We ran DFT (r2SCAN) on Li2IrSn in F-43m, No. 216 and found that its crystallographic density D_x is 8.89 g/cc, its energy relative to the most stable decomposition products is -24 meV per atom, its cohesive energy is 3.81 eV per atom and its electronic DOS g(E_F) is 0.37 per eV per atom.
When palladium in Fm-3m, No. 225 is calculated with PET-MAD-S 1.6 (machine-learned potential), the atomic volume is 15 Å³ per atom. Experimentally, Pd (Fm-3m) has a volume of 14.75 Å³/atom (diffraction).
When Ga2AlN3 in I-4m2 (on the lattice of In2AlN3) is calculated with DFT (PBEsol), the orientationally averaged effective hole mass (harmonic average) is 0.274 m0.
When anatase titanium(IV) oxide in I41/amd, No. 141 is calculated with vdW-DF, the atomic volume is 12 Å³ per atom. When it is measured, the volume is 11.17 Å³/atom (diffraction).
When KNbMoO6 in Pm is calculated with DFT (r2SCAN), the crystallographic density D_x is 4.58 g/cc, the energy relative to the most stable decomposition products is 74 meV per atom and the cohesive energy is 5.75 eV per atom.
When Ni4Ga5 in R-3m, No. 166 is calculated with DFT (PBE), the crystallographic density D_x is 8.01 g/cc, the energy relative to the most stable decomposition products is 42 meV per atom, the cohesive energy is 3.93 eV per atom and the electronic DOS g(E_F) is 0.46 per eV per atom.
When La2Ru3Si5 in Ibam, No. 72 is calculated with a learned potential, at 300 K with vibrations, on a structure that the potential relaxed and DFT didn't, the V(300 K) from an ML potential including phonons is 17.30 Å³ per atom.
We ran DFT (PBE) on Sc2Ta3C5 in C2/m, No. 12 and found that its formation energy from the elements is -0.7 eV per atom.
We ran r²SCAN+rVV10 on CdBrF in P4/nmm, No. 129 and found that its crystallographic density D_x is 6.19 g/cc, its energy relative to the most stable decomposition products is 54 meV per atom and its cohesive energy is 2.97 eV per atom.
When A15 V3Sb in Pm-3n is calculated with DFT (PBE) (remark: without LO-TO splitting), the highest Γ-point phonon frequency is 266 cm-1.
We ran r²SCAN+rVV10 on lutetium trichloride in C2/m, No. 12 and found that its magnetic moment is 0.0 μB per atom.
We ran DFT (r2SCAN) on CaCu5 in P6/mmm, No. 191 (lattice parameters set to CaPd5 values) and found that its D(E) averaged from about 0.2 eV below to about 0.2 eV above E_F is 0.400 states/eV per atom, its polarization-averaged intraband plasma energy is 6.324 eV, its Drude plasma frequency for light polarized in the basal plane is 5.288 eV, its free-carrier plasma energy in the c direction is 8.003 eV, its ⟨ρλ⟩ (orientational average) is 10.68 10⁻¹⁶ Ω m² and its product of resistivity and electron mean free path in the ab plane is 13.99 10⁻¹⁶ Ω m².
We ran r²SCAN+rVV10 on Li3GaI6 in C2/m, No. 12 and found that its magnetic moment is 0.0 μB per atom.
We ran DFT (PBE) on LuPd2Ga in Fm-3m and found that its crystallographic density D_x is 10.81 g/cc, its cohesive energy is 4.37 eV per atom and its electronic DOS g(E_F) is 0.47 per eV per atom.
When YZrB4 in Pmmm, No. 47 is calculated with r²SCAN+rVV10, the D(E) averaged from about 0.4 eV below to about 0.4 eV above E_F is 0.194 states/eV per atom.
When ordered In0.5Al0.5P in P-4m2, No. 115 (+1.6% axial strain along [110] at fixed cross-section) is calculated with DFT (PBEsol), the mean nearest-neighbour (NN) spacing is 2.433 Å, the minimum first-shell distance around P is 2.398 Å and the maximum first-shell P–neighbour separation r_max is 2.541 Å.
When Ga3IrS3 in Cm, No. 8 is calculated with r²SCAN+rVV10 (remark: without LO-TO splitting), the highest Γ-point phonon frequency is 372 cm-1.
When germanium(II) fluoride in Pnma, No. 62 is calculated with DFT (PBE), the calculated VBM–CBM gap is 3.8 eV.
We ran MACE-MPA-0 (machine-learned potential) on WNb2CN2 in Immm, No. 71 and found that its lowest zone-center optical phonon frequency (negative if imaginary) is -65.79 cm-1.
We ran DFT (r2SCAN) on Gd2CdGe2 in P4/mbm, No. 127 and found that its magnetic moment is 0.0 μB per atom.
We ran PBE+U on orthorhombic gadolinium orthochromite and found that its magnetic moment is 0.8 μB per atom.
When MgFeO3 in R3, No. 146 is calculated with r²SCAN+U, the crystallographic density D_x is 4.34 g/cc.
We ran DFT (r2SCAN) on LuPd2Al in Fm-3m, No. 225 and found that its formation energy from the elements is -0.9 eV per atom.
When Mn3Al in I4/mmm, No. 139 is calculated with DFT (r2SCAN), the crystallographic density D_x is 5.94 g/cc, the cohesive energy is 3.51 eV per atom and the electronic DOS g(E_F) is 0.544 per eV per atom.